Computed values

optB86b-vdW gives CaSeO3 (P2_1/m, monoclinic) a formation energy of -1.99 eV/atom.

In the lab, Rb2O (Fm-3m) shows a cohesive energy of 2.58 eV per atom (heats of formation). In the lab, Rb2O (cubic, Fm-3m) shows a density of 4 g/cm³ (298 K). r2SCAN+rVV10 predicts that the rubidium oxide Rb2O (P-3m1, trigonal) has a density of 3.69 g/cm³ and a cohesive energy of 2.56 eV/atom.

r²SCAN gives intermetallic BaPd3Pb2 (P6/mmm, hexagonal) a density of 10.02 g/cm³, an energy above competing phases of 40 meV/atom, a cohesive energy of 3.79 eV/atom and a states at Fermi level of 0.49 per eV per atom.

r²SCAN predicts that the potassium cobalt oxide K3CoO4 (I-42m, tetragonal) has a density of 2.77 g/cm³ and a cohesive energy of 3.68 eV/atom.

Experiment gives UO2(OH)2 (Pbca) a volume of 12.59 Å³/atom (diffraction). r2SCAN+rVV10 gives UO2(OH)2 (Aea2) a volume of 12.0 Å³/atom.

r²SCAN gives the cesium hafnium oxide Cs2HfO3 (Cmcm, orthorhombic) an electronic permittivity of 3.33.

HSE predicts that MgCd2TeO6 (P2_1/c, monoclinic) has a band gap by HSE06 of 3.35 eV.

vdW-DF-cx predicts that B2 CoAl (Pm-3m, cubic) (under 5 GPa) has a density of states within about 0.2 eV of the Fermi level of 0.404 states/eV per atom, a mean Fermi velocity of 3.289 10⁵ m/s, a Drude plasma energy (mean over directions) of 4.079 eV and a resistivity times mean free path, ρλ (mean over directions) of 16.99 10⁻¹⁶ Ω m².